First-principles data

Ti5Si3 in P63/mcm / DFT (r2SCAN) / density: 4.38 g/cm³ / energy above competing phases: -37 meV/atom / cohesive energy: 5.48 eV/atom / states at Fermi level: 0.49 per eV per atom [observed: density 4.32 g/cm³ (pycnometry)]
tetragonal ordered HgSe0.5Te0.5 in #115 / hybrid DFT (HSE06) / calculated band gap: 0.00 eV
orthorhombic Ba3MgGeN4 in #52 / perturbation theory (r²SCAN) / electronic permittivity, as AMSET was given it: 6.1
ilmenite-type zinc metastannate, point defect In_{Zn}, dopant: In, 25% / DFT (r2SCAN) / calculated widest gap near the Fermi level: 1.560 eV / calculated gap between filled and empty levels: 0.000 eV [observed: undoped ZnSnO3 (R-3): optical gap 3.7 eV (at an unstated temperature, by optical absorption)]
Zn2SnGeO6 in R3, -1.6% biaxial strain in the (0001) plane / vdW-DF-cx / mean electron mass: 0.21 electron masses
rhombohedral TlInS2 (thallium indium disulfide) in #166 / DFT (r2SCAN) / Fröhlich coupling α of the electrons: 1.10 / binding of the electrons' large polaron: 28.2 meV / Fröhlich coupling α of the holes: 1.69 / binding of the holes' large polaron: 44.7 meV / electronic permittivity behind the polarons: 8.75 / static permittivity behind the polarons: 40.2
cubic Cs2FeScO4 in #216 / r²SCAN+U / volume: 21.2 Å³ per atom
hexagonal LaPdZn in #189 / DFT (r2SCAN) / density: 7.89 g/cm³ / energy above competing phases: 12 meV/atom / cohesive energy: 3.88 eV/atom / states at Fermi level: 0.67 per eV per atom
trigonal CdAs2O6 (cadmium metaarsenate) in #162, +2.25% [0001] uniaxial strain, lateral dimensions fixed / DFT-LDA / energy relative to the unstrained cell: 2.998 meV/atom / uniaxial stress, positive in tension: 3.853 GPa
Au2BrCl in Pmmn / hybrid DFT (HSE06) / calculated least direct gap: 3.31 eV
AlN in F-43m / revPBE / longitudinal speed of sound in a polycrystal: 10.48 km/s / transverse speed of sound in a polycrystal: 6.110 km/s / elastic Debye temperature: 910.3 K [observed: AlN (P63mc): longitudinal speed of sound 10500 m/s (ceramic), transverse speed of sound 6.27 km/s (typical polycrystalline ceramic, density 3.23 g/cm3); AlN (wurtzite, P63mc): Debye temperature 1150 K]
IrCu in P-6m2 / PBEsol+SOC / energy of formation: 0.12 eV per atom
NaNCO in R3m, +1.5% biaxial strain in the (0001) plane / DFT (PBEsol) / mean electron mass: 0.65 electron masses
cadmium-doped GaAs with a dopant concentration of 10^17.5 cm⁻³, grown at 475 °C and anion share 0.4 / r²SCAN / log10 of the holes per cm³: 17.44 / acceptor level: 0.0278 eV / supersaturation: -0.295 eV
monoclinic ordered Sc0.75In0.25N in #12, uniaxial strain ∥ [001]: -1.5% / DFT (r2SCAN) / calculated smallest direct gap: 1.392 eV
SrRh2Ga2 in I4/mmm / DFT (r2SCAN) / phonon-limited resistivity at 300 K along the best direction in r2SCAN: 30.45 μΩ cm / ratio of the highest to the lowest resistivity by direction in r2SCAN: 1.04 / phonon-limited resistivity at 77 K by Ziman's formula in r2SCAN: 5.73 μΩ cm / rise of the phonon-limited resistivity with temperature at 300 K in r2SCAN: 0.35 % per K / Drude lifetime of the electrons at 300 K in r2SCAN: 27.1 fs / plasma energy in r2SCAN: 2.41 eV
hexagonal SeO2 (selenium dioxide) in #176 / r²SCAN+rVV10 / density: 3.80 g/cm³ / cohesive energy: 3.51 eV/atom [observed: SeO2 (selenolite, P42/mbc): density 4.16 g/cm³ (calculated from X-ray cell)]
Cu3Sn in P63/mmc, on the lattice of Ni3Sn / DFT (PBEsol) / mean distance to the nearest neighbour: 2.521 Å / mean distance from the Cu site to its 12 nearest neighbours: 2.593 Å
rhombohedral MgScTe2 in #160 / DFT (r2SCAN) / energy of formation: -1.09 eV per atom
cubic Lu6Co23 in #225 / DFT (r2SCAN) / largest atomic moment: 2.12 μB / magnetisation: 1.00 T / size of the spin polarisation at Fermi level: 56 % / lead of parallel spins over the best other order: 48 meV per magnetic atom
zinc-blende BeSe in F-43m, -2.25% biaxial strain in the (001) plane, other dimensions held / HSE06@PBE / calculated band gap: 3.23 eV [observed: unstrained BeSe (adamantine, F-43m): band gap 4.3 eV (300 K)]
CaGeF6 in Fm-3m / r²SCAN0 / calculated least direct gap: 10.37 eV / density: 2.90 g/cm³ / energy above competing phases: -39 meV/atom
trigonal Cs4CdC16 in #164 / DFT (r2SCAN) / energy of formation: -0.03 eV per atom
rhombohedral Li2YIO6 in #148 / DD-r²SCANH with spin-orbit coupling / calculated band gap: 6.56 eV
trigonal SnGe6C in #156, point defect Vac_{Ge} (q = 0) (site 6 of 6), 32 atoms/cell / GFN1-xTB (tight binding) / density of states within about 0.4 eV of the Fermi level: 0.195 states/eV per atom
cubic MgCdSn in #216 / r²SCANh / density: 5.48 g/cm³
tetragonal Cs2GaBrF4 in #123 / hybrid DFT (HSE06) / calculated band gap: 4.05 eV
YCuSi in P63/mmc / DFT (PBEsol) / logarithmic mean energy of the phonons that couple: 17.0 meV / product of λ and the phonons' mean square energy: 150 meV²
trigonal ordered CuIn0.5Al0.5O2 in #164 / hybrid DFT (HSE06) / calculated band gap: 1.99 eV
Cs2PdBi2 in Cmcm / r²SCAN+rVV10 / net moment: 0.00 μB per atom
monoclinic CoPd in #12 / DFT (PBEsol) / net moment: 1.11 μB per atom [observed: CoPd (phase not stated): saturation moment per atom 1.16 μB]
cubic Ba2ScVO6 in #225 / DFT (r2SCAN) (remark: without LO-TO splitting) / top optical phonon: 755 cm⁻¹